Computed values

- NpBaO$_3$ (Pm$\bar{3}$m): r2SCAN shifted to the HSE06 gap refractive index n (λ → ∞) 2.03, high-frequency dielectric constant 4.12, index of refraction at 589 nm 2.08, V$_d$ 25, threshold energy for direct absorption of 1 per micrometer 3.64 eV, calculated blueshift of the absorption onset from the bandgap 0.70 eV
- La3Ru2In3 (C2/m): DFT (r2SCAN) bulk modulus B$_0$ 67 GPa
- (10$\bar{1}$0) SnGa$_2$Mn$_2$ surface (P$\bar{3}$m1), 3.8 Å thick film: DFT-PBEsol surface energy γ 1.56 J m⁻²
- monazite-type CrSrO$_4$: DFT (r2SCAN) mean atomic volume 14.3 Å³ per atom [lab value: volume = 14.26 Å³/atom (diffraction)]
- monoclinic ZrO$_2$ (P2$_1$/c), La$_{Zr}$-Nb$_{Zr}$ complex: hybrid DFT (HSE06) binding energy E$_b$ for Fermi level in the middle of the gap (energy cost of separating the pair) 0.32 eV, binding energy E$_b$ for Fermi level at the conduction band minimum (energy cost of separating the pair) -0.07 eV, binding energy E$_b$ for neutral pair from neutral constituents (energy cost of separating the pair) 3.38 eV
- high-temperature YB$_3$H$_{12}$: DFT (r2SCAN) ΔE(VB1–VB2) 0.00 eV
- PaFrB$_2$O$_6$ (Pmn2$_1$): r2SCAN shifted to the HSE06 gap refractive index n (λ → ∞) 1.70, high-frequency dielectric constant 2.88, index of refraction at 589 nm 1.72, Δn (long-wavelength limit) 0.028, double refraction for 589 nm light 0.030, V$_d$ 45
- GaAu$_4$Ag$_2$ (Cmmm): DFT (r2SCAN) N(E$_F$) with SOC 0.28 per eV per atom
- LiTl2PuBr6 (P21/c): r2SCAN+U width of the fully spin-polarized energy window below the VBM 0.56 eV, opposite-spin conduction band edge above the CBM 1.61 eV
- CuAl$_2$ (C2/c): hybrid DFT (HSE06) mean atomic volume 14.7 Å³ per atom [lab value: CuAl2 (I4/mcm): volume = 14.96 Å³/atom (diffraction)]
- MoCrGa$_2$O$_6$ (C2/c): r2SCAN+U T$_{ord}$ (mean field) 87 K, θ$_{CW}$ -94 K
- (110) Au$_{36}$Cs$_{35}$ surface (Pmm2): DFT (r2SCAN) surface energy γ 0.18 J m⁻²
- AlCa$_3$P$_3$ (Pnma), V$_{Ca}$, Wyckoff 4c, x = 0.35, y = 0.25, z = 0.0, in the chemical potential limit that most favors the defect: r2SCAN with HSE06 band edges formation energy with the Fermi level at midgap 2.03 eV
- SnGa$_2$Al$_2$Sb$_2$Te (C2): LMBJ CBM effective mass 0.19 m_0
- α-cristobalite AlPO$_4$, electrons: r2SCAN + SOC maximum PF/τ at 300 K 3.1 ×10¹⁰ W/(m K² s), maximum PF/τ at 600 K 8.6 ×10¹⁰ W/(m K² s), maximum PF/τ at 900 K 16 ×10¹⁰ W/(m K² s)
- Sr2ZnZrS5 (Cmc21), holes: HSE06 + SOC Seebeck coefficient at 600 K and a carrier concentration of 1e+18 cm⁻³ 610 uV/K, Seebeck coefficient at 600 K and a carrier concentration of 1e+19 cm⁻³ 413 uV/K, Seebeck coefficient at 600 K and a carrier concentration of 1e+20 cm⁻³ 229 uV/K, Seebeck coefficient at 600 K and a carrier concentration of 1e+21 cm⁻³ 87 uV/K